First-principles data

PBEsol+DMFT run on hexagonal Co4PtNi in P-6m2, no. 187 finished: γ = 112.92 mJ/(mol K²)
r²SCAN+rVV10 run on non-crystalline Bi0.61Al0.32Ge0.07Ox (remark: a learned potential made the glass) finished: phonon entropy at room temperature = 2.89 k_B per atom, zero-point energy per atom = 64.0 meV/atom
r2SCAN run on orthorhombic CaYCuTeS2 in Cmcm, no. 63 finished: constant-volume heat capacity at 50 K = 46.2 J/(mol K), constant-volume heat capacity at 100 K = 96.0 J/(mol K), constant-volume heat capacity at 200 K = 131.4 J/(mol K), constant-volume heat capacity at 298 K = 141.0 J/(mol K), constant-volume heat capacity at 600 K = 147.6 J/(mol K), constant-volume heat capacity at 1000 K = 148.8 J/(mol K)
r2SCAN run on orthorhombic CuSi2P3 in Imm2, no. 44 finished: ΔE_hull = 5 meV/atom, cohesive energy = 4.17 eV per atom, DOS at the Fermi level = 0.05 per eV per atom, unrenormalized Sommerfeld coefficient γ_0 = 0.72 mJ/(mol K²), calculated density = 3.30 g cm⁻³
PBEsol+DMFT run on rhombohedral Y2ZnCo3 in R-3m, no. 166 finished: γ = 30.798 mJ/(mol K²)
r²SCAN+rVV10, harmonic, at constant volume run on hexagonal NaBaP in P-62m, no. 189, element: Ba finished: molar heat capacity at constant volume at 298 K (harmonic, r²SCAN) = 71.7 J/(mol K)
r2SCAN run on trigonal RhPdBi2 in P-3m1, no. 164 finished: ΔE_hull = 12 meV/atom, cohesive energy = 3.76 eV per atom, DOS at the Fermi level = 0.57 per eV per atom, unrenormalized Sommerfeld coefficient γ_0 = 5.36 mJ/(mol K²), calculated density = 11.92 g cm⁻³, SOC-corrected formation energy = -0.169 eV per atom
r2SCAN run on tetragonal Pd14AlSn in P4/mmm, no. 123 finished: ΔE_hull = 20 meV/atom, cohesive energy = 4.31 eV per atom, DOS at the Fermi level = 0.87 per eV per atom, unrenormalized Sommerfeld coefficient γ_0 = 32.8 mJ/(mol K²), calculated density = 11.25 g cm⁻³, SOC-corrected formation energy = -0.288 eV per atom
PBEsol+DMFT run on TiAgZnGa in Pmmm finished: γ = 6.352 mJ/(mol K²)
PBEsol+DMFT run on Ni2Cu3Ag3Al2 in Pm finished: γ = 24.65 mJ/(mol K²)
PBEsol+DMFT run on hexagonal LaRu2Ga3 in P6/mmm, no. 191 finished: γ = 15.594 mJ/(mol K²)
r2SCAN run on In-doped CuSn (In on 4/10 Sn sites) finished: volume change vs. the unreacted elements = -4.00 %, Δ_fH = -0.0426 eV/atom, energy relative to competing phases = -0.00061 eV/atom
PBEsol+DMFT run on tetragonal ScNb2Si in P4/mmm, no. 123, with the lattice vectors of ScNb2Al finished: γ = 9.096 mJ/(mol K²)
PBEsol+DMFT run on V5W2Cr in I4/mmm, at 12 GPa finished: γ = 25.584 mJ/(mol K²)
PBEsol+DMFT run on CoPt2Ni9 in P4/mmm finished: γ = 188.3 mJ/(mol K²)
r²SCAN, harmonic run on orthorhombic Al2TiO5 in Pnma, no. 62 finished: vibrational entropy S_vib at 298 K (r2SCAN) = 105.6 J/(mol K), highest Γ-point phonon frequency without LO-TO splitting (r2SCAN) = 977 cm-1, r2SCAN most negative phonon frequency (0 if no imaginary modes) = 0 cm-1, lowest optical phonon frequency ω_opt(Γ) in r2SCAN (< 0 if imaginary) = 115 cm-1, mode-averaged phonon frequency ω_avg from the r2SCAN meta-GGA = 453 cm-1, zero-point energy E_ZP from r2SCAN phonons = 84.3 meV/atom; vs observed: Al2TiO5 (Cmcm): standard entropy 109.4 J/(mol K) (298.15 K, low-temperature adiabatic calorimetry by King)
r2SCAN run on WGe2 in Pnma finished: ΔE_hull = 69 meV/atom, cohesive energy = 5.17 eV per atom, DOS at the Fermi level = 0.11 per eV per atom, unrenormalized Sommerfeld coefficient γ_0 = 0.78 mJ/(mol K²), calculated density = 11.58 g cm⁻³, SOC-corrected formation energy = 0.089 eV per atom; vs observed: WGe2 (MoSi2 type, I4/mmm): density 12.1 g/cm³ (X-ray density, Ge-rich limit of homogeneity range, X-ray powder diffraction)
r2SCAN run on rhombohedral V6Rh12Zn in R-3, no. 148 finished: ΔE_hull = 86 meV/atom, cohesive energy = 5.35 eV per atom, DOS at the Fermi level = 0.82 per eV per atom, unrenormalized Sommerfeld coefficient γ_0 = 36.5 mJ/(mol K²), calculated density = 10.34 g cm⁻³
r2SCAN run on orthorhombic La2CoSi in Amm2, no. 38 finished: ΔE_hull = 107 meV/atom, cohesive energy = 4.70 eV per atom, DOS at the Fermi level = 0.80 per eV per atom, unrenormalized Sommerfeld coefficient γ_0 = 7.52 mJ/(mol K²), calculated density = 6.11 g cm⁻³
PBEsol+DMFT run on rhombohedral Hf2Mo3Fe in R-3m, no. 166 finished: γ = 22.206 mJ/(mol K²)
PBEsol+DMFT run on monoclinic Mg2ZrVN4 in P2/m, no. 10 finished: γ = 12.032 mJ/(mol K²)
r2SCAN run on tetragonal PdAgAu2 in P4/mmm, no. 123 finished: ΔE_hull = 0.0 meV/atom, cohesive energy = 3.58 eV per atom, DOS at the Fermi level = 0.28 per eV per atom, unrenormalized Sommerfeld coefficient γ_0 = 2.60 mJ/(mol K²), calculated density = 15.09 g cm⁻³, SOC-corrected formation energy = -0.124 eV per atom
PBEsol+DMFT run on hexagonal La3RhAl3Sn2 in P-62m, no. 189, (10-10)-oriented surface, film thickness 12.9 Å finished: γ = 13.293 mJ/(mol K²)
harmonic phonons (r²SCAN+U, with PBEsol+U's Born charges) run on monoclinic CaV2O4 in P2/c, no. 13 finished: ω_upper/ω_lower of the lowest-lying phonon gap (r2SCAN+U, 1 if none) = 1, phonon zero-point energy E_ZP from r2SCAN with a Hubbard U correction = 68.1 meV/atom, vibrational entropy at 298 K (r2SCAN+U) = 116.9 J/(mol K), vibrational heat capacity C_v at 298 K from r2SCAN+U harmonic phonons = 133.0 J/(mol K)
PBEsol+DMFT run on trigonal Ni2In3 in P-3m1, no. 164 finished: γ = 4.585 mJ/(mol K²)
r²SCAN, harmonic, at constant volume run on monoclinic Na5Zr2F13 in C2/m, no. 12 finished: molar heat capacity at constant volume at 298 K (harmonic, r²SCAN) = 430 J/(mol K)
PBEsol+DMFT run on tetragonal Co2NiIn in P4/mmm, no. 123 finished: γ = 103.32 mJ/(mol K²)
r²SCAN+rVV10 run on non-crystalline silicon aluminum oxynitride (Si0.91Al0.09O0.387N1.046) (remark: a learned potential made the glass) finished: phonon entropy at room temperature = 1.29 k_B per atom, zero-point energy per atom = 109 meV/atom
r2SCAN run on tetragonal BaAu2Ge2 in I4/mmm, no. 139 finished: ΔE_hull = 47 meV/atom, cohesive energy = 3.81 eV per atom, DOS at the Fermi level = 0.47 per eV per atom, unrenormalized Sommerfeld coefficient γ_0 = 5.50 mJ/(mol K²), calculated density = 9.64 g cm⁻³, SOC-corrected formation energy = -0.503 eV per atom
r2SCAN run on La2PtCu3Ge4 in P-4m2 finished: ΔE_hull = 45 meV/atom, cohesive energy = 4.74 eV per atom, DOS at the Fermi level = 0.33 per eV per atom, unrenormalized Sommerfeld coefficient γ_0 = 7.9 mJ/(mol K²), calculated density = 8.58 g cm⁻³, SOC-corrected formation energy = -0.663 eV per atom
PBEsol+DMFT run on orthorhombic CoSiPt4 in Cmmm, no. 65 finished: γ = 33.072 mJ/(mol K²)
PBEsol+DMFT run on orthorhombic Mo3VO8 in Pmm2, no. 25 finished: γ = 82.51 mJ/(mol K²)